Calculated properties

At the DFT-r2SCAN level, Pd5AuSn4 (No. 71) shows an unscreened plasma frequency of 5.38 eV, a Fermi-surface rms average of v_F of 7.79 ×10⁵ m/s, a ρλ of 14.0 ×10⁻¹⁶ Ω m², a lowest plasma frequency ω_p of 4.29 eV, a maximum plasma frequency of 6.27 eV and a product of resistivity and electron mean free path along the most favourable axis of 10.6 ×10⁻¹⁶ Ω m². At the DFT-r2SCAN level, TbCo9Si4 (No. 140) shows a reflectivity at 450 nm of 50 %, a reflectivity at 550 nm of 53 %, a reflectivity at 633 nm of 57 % and a reflectivity at 650 nm of 58 %. According to r2SCAN with spin–orbit coupling, ordered Sb2Se1.5S1.5 (No. 26) (remark: The undoped crystal's own electrons and holes change the coefficient by 10 μV/K or more up to 10¹⁸ per cm³ at 900 K, and the second set's often at heavier doping and lower temperature too. Those values hang on the gap, and on giving electrons and holes the same relaxation time. r2SCAN usually makes a gap too narrow. HSE06 gives these bands a gap of 1.40 eV) has a ratio of electrical conductivity to relaxation time at 600 K without doping of 0.00027 ×10¹⁸ per Ω m s and a ratio of electrical conductivity to relaxation time at 900 K without doping of 0.016 ×10¹⁸ per Ω m s. At the DFT-PBEsol level, Gd2NiAl4Si2 (No. 139) shows a DOS near E_F (about ±0.2 eV) of 0.399 states/eV per atom, a spin polarisation in the vicinity of the Fermi level of -20.70 % and a max. atomic spin moment m_s of 6.801 μB. At the DFT-r2SCAN level, SnPbGe2 (No. 26) (biaxially strained by +1.6% in the (001) plane) shows a DOS near E_F (about ±0.2 eV) of 0.069 states/eV per atom, a strain energy of 5.320 meV per atom and an average in-plane stress (tensile positive) of 1.727 GPa. At the DFT-r2SCAN level, CaSc2Zr3N6 (No. 12) shows an elastic constant C46 of 3.0 GPa. At the DFT-r2SCAN level, CaBe2Ge2-type NdIr2Si2 shows a N_5d(E_F) of Nd in states/(eV·Nd atom) of 0.66, a N_5d(E_F) of Ir in states/(eV·Ir atom) of 0.40 and a N_3p(E_F) of Si in states/(eV·Si atom) of 0.34. At the DFT-HSE06 level, SrY2O4 (Pnma) shows a static dielectric constant κ of 19.4. Experiment gives SrY2O4 (Pnma) a static permittivity of 15.4 (polycrystal, microwave measurement at 11 GHz). According to DFT-r2SCAN, Ge3P4 (No. 159) has a density of 3.664 g/cm^3, a mean NN distance of 2.324 angstrom, a unit cell dimension a of 9.953 angstrom, a unit-cell parameter c of 7.223 angstrom and an average bond length from Ge to its 4 closest atoms of 2.344 angstrom. At the r2SCAN+rVV10 with HSE06 band edges level, a Pd(111) contact to TiS3 monolayer (remark: the sheet didn't stay whole; this method failed a lab check: a barrier's change between two contacts, against spectra) shows an electron injection barrier of 0.387 eV and a hole injection barrier of 0.729 eV. At the DFT-PBEsol level, HgBr3 (No. 5) shows a theoretical min. direct gap of 2.011 eV. At the r2SCAN+rVV10 level, NbTe2 (P63/mmc) shows a mean atomic volume of 27.2 A^3/atom. When NbTe2 (C2/m) is measured, the volume is 26.20 Å³/atom (diffraction). At the DFT-r2SCAN level, lanthanum borate (No. 63) shows a ΔE(VB1–VB2) of 0.09 eV. At the DFT-HSE06 level, Ba2CaP2 (No. 14) shows a 300 K lattice thermal conductivity (LTC) along a from the Peierls–Boltzmann equation using HSE06 of 0.77 W m⁻¹ K⁻¹, a κ_ph,b (300 K, HSE06 BTE) of 0.93 W m⁻¹ K⁻¹, a BTE-predicted c-direction phonon thermal conductivity κ_ph at 300 K in HSE06 of 0.91 W m⁻¹ K⁻¹, a phonon MFP at 50% of cumulative κ_L at 300 K from the HSE06 Boltzmann transport equation of 11.1 nm, an orientation-averaged phonon thermal conductivity at 300 K excluding phonon-isotope scattering (BTE with the HSE06 hybrid functional) of 0.87 W m⁻¹ K⁻¹ and a proportion of heat-carrying phonon scattering due to 4-phonon interactions at 300 K (Peierls-Boltzmann equation, HSE06 hybrid functional) of 10.2 %. At the DFT-r2SCAN level, ScPt2Si2 (No. 12) shows a N_3d(E_F) of Sc in states/(eV·Sc atom) of 0.55, a N_5d(E_F) of Pt in states/(eV·Pt atom) of 0.17 and a N_3p(E_F) of Si in states/(eV·Si atom) of 0.19. According to DFT-r2SCAN, Hf2Nb2Zn (No. 139) has an interband imaginary permittivity ε″ at 3 eV of 18 and an interband imaginary permittivity ε″ at 5 eV of 11. At the vdW-DF-cx level, alpha-Zn3P2 (P42/nmc) shows a unit cell dimension a of 8.025 angstrom and a unit-cell parameter c of 11.278 angstrom. Measurements on it find a = 8.079, c = 11.397 Å (diffraction). According to DFT-PBEsol, Ti3C2Si (No. 194) has a DOS near E_F (about ±0.4 eV) of 0.305 states/eV per atom. According to DFT-r2SCAN, Y3Ni4B4C3 (No. 139) has an optical absorption per unit volume of a small spherical particle in water between 400 and 700 nm of 17 μm²/μm³ and an optical absorption per unit volume of a small spherical particle in water between 700 and 1350 nm of 6.7 μm²/μm³. According to DFT-HSE06, C16H13NO2S (Cc) has a theoretical smallest direct gap of 3.21 eV and a theoretical E_g (with SOC) of 3.12 eV. According to r2SCAN+rVV10, the (001) surface of Cs2Au2SnS4 (No. 70) (top layer CsAu, then 2 S) has a theoretical E_g(surface) of 2.33 eV. At the linear response in r2SCAN level, Sc2NbMo2C4H (No. 160) (spin-orbit: if heavy) shows a λ_ep (r2SCAN, with any SOC correction) of 0.76. At the non-SCC DFTB (tight binding) level, silicon carbide (No. 156) (-1.5% [11-20] uniaxial strain) shows a mean atomic volume of 10.4 A^3/atom. Experimentally, unstrained SiC (R3m) has a volume of 10.35 Å³/atom (diffraction). At the r2SCAN+rVV10 level, Y4TiF16 (P-1) shows a rigidity modulus of 19.6 GPa and a Young modulus of 50.9 GPa. According to r2SCAN+DMFT at 600 K with a fixed double counting, VPdAu (No. 44) (double counting: fixed, bands: r2scan, kelvin: 600) has a proportion of states on the magnetic ions at the poorer edge of the DMFT band gap, defined as 0 if the gap is absent or set by a broad band of 0.00 %. At the DFT-r2SCAN level, MnPd15Sb4 (P4/mmm) shows an electronic DOS at the Fermi energy of 0.40 per eV per atom. At the r2SCAN+rVV10 level, K2CeSc2Se6 (No. 12) shows a V_zz at the Sc nucleus of 0.123 ×10²¹ V/m², a η_Q(Sc) of 0.74, a magnitude of the Sc quadrupole coupling constant of 0.655 MHz and a Sc NQR frequency ν_NQR (highest line) of 0.132 MHz. At the r2SCAN with spin–orbit coupling level, holes in ordered Hg0.5Zn0.5Te (No. 122) (remark: The undoped crystal's own electrons and holes change the coefficient by 10 μV/K or more up to 10¹⁸ per cm³ at 600 K and up to 10¹⁹ at 900 K, and the second set's often at heavier doping and lower temperature too. Those values, of which some even have their sign reversed, hang on the gap, and on giving electrons and holes the same relaxation time. r2SCAN usually makes a gap too narrow. HSE06 gives these bands a gap of 0.79 eV) shows a max. power factor/τ (T = 300 K) of 5.0 ×10¹⁰ W/(m K² s), a max. power factor/τ (T = 600 K) of 14 ×10¹⁰ W/(m K² s) and a max. power factor/τ (T = 900 K) of 27 ×10¹⁰ W/(m K² s). According to r2SCAN+rVV10 shifted to the HSE06 gap, Cs3YSc2Se6 (No. 12) has a refractive index along c* at a wavelength of 589 nm of 2.45, a refractive index for 589 nm light polarised parallel to the b-axis of 2.60 and an a-axis refractive index at 589 nm of 2.60. At the DFT-r2SCAN level, Ti6TaBi (No. 38) shows a highest spin moment in any atom-centred sphere of 0.96 μB and an energy change from the most favourable altermagnetic order to the most favourable competing order of -11 meV per magnetic atom. At the DFT-r2SCAN level, Y2CrO6 (C2/c) (at 300 K) shows a κ_L of 1.8 W m⁻¹ K⁻¹, an isotopically pure lattice thermal conductivity of 1.8 W m⁻¹ K⁻¹, a lattice thermal conductivity including grain-boundary scattering (100 nm grains) of 1.7 W m⁻¹ K⁻¹, a phononic thermal diffusivity of 0.70 mm²/s, a volumetric heat capacity at constant volume of 2.57 MJ/(m³ K) and a heat-capacity-weighted mean anharmonic linewidth relative to frequency (%) of 5.2. According to DFT-r2SCAN, LaPt2In (No. 194) has a rigidity modulus of 35.9 GPa, a Young modulus of 96.7 GPa, a lateral contraction ratio ν of 0.35, a density of 12.1 g/cm^3, an inverse volume compressibility of 103 GPa and a universal anisotropic index of 0.14.